DFT results

[MACE-MPA-0 (machine-learned potential)] ordered LaInSi1.5Ge0.5 (P3m1): K0 = 65 GPa
[r2SCAN+U] Li6Mg3CrGe2O12 (P1): K0 = 85 GPa
[r2SCAN] SmPdGa (Pnma): K0 = 97 GPa
[r2SCAN] K4(SeS)(CO3) (P3m1): K0 = 21 GPa
[r2SCAN+U] Pr3Mn2Sb3O14 (R-3m): K0 = 167 GPa
[r2SCAN] CaY5In6 (Immm): K0 = 58 GPa
[MACE-MPA-0 (machine-learned potential)] Mn2Cu5Ni5 (Pmc21), 2 + 2 superlattice: K0 = 142 GPa
[PBEsol] VGeW (I4mm): K0 = 223 GPa
[r2SCAN] half-Heusler lanthanum platinum bismuthide: K0 = 85 GPa
[r2SCAN] Ba3Ag3Al8 (Immm): K0 = 49 GPa
[r2SCAN] Au4Si (I-42m): K0 = 123 GPa
[r2SCAN] Zr2Mn3Al (R-3m): K0 = 89 GPa
[r2SCAN] defect spinel Zn2Ti3O8: K0 = 140 GPa
[r2SCAN] LaNi2P2 (P4/nmm): K0 = 137 GPa
[r2SCAN] FeGeSe (P21/c): K0 = 128 GPa
[r2SCAN] CsTcO4 (Pnma): K0 = 16 GPa
[r2SCAN+U+rVV10] GdCuO3 (R-3c): K0 = 192 GPa
[r2SCAN+rVV10] Ca2SnSe4 (Cmmm): K0 = 40 GPa
[rVV10] CO2 (R-3m): K0 = 11 GPa; vs experimental value: CO2 (Pa-3): bulk modulus = 8 GPa (from measured speeds of sound)
[LDA] MoNi3Cu4 (P-4m2): K0 = 225 GPa
[r2SCAN] Sc3O4 (Fd-3m): K0 = 170 GPa
[r2SCAN] Ba4Y3F17 (P1): K0 = 82 GPa
[r2SCAN] PrCo2Ge2 (I4/mmm): K0 = 111 GPa
[r2SCAN] ZnSb4O9 (P2/c): K0 = 97 GPa